CaMg2Sb2 (space group P-3m1, no. 164), +3% equibiaxial strain in (0001) / DFT (PBEsol) / wavenumber of the lowest-lying optical phonon at the Brillouin zone centre (negative if imaginary) 73.36 1/cm / isotropic average of the lattice thermal conductivity tensor at 300 K 3.913 W m-1 K-1 / κ_ph(300 K) perpendicular to the c axis 4.003 W m-1 K-1 / phonon thermal conductivity along the c-axis at 300 K 3.733 W m-1 K-1 / orientation-averaged phonon thermal conductivity at 300 K for isotopically pure material 3.954 W m-1 K-1 [lab value: unstrained CaMg2Sb2 (P-3m1): thermal conductivity = 4.55 W/(m K) (polycrystal, 295 K, laser flash)]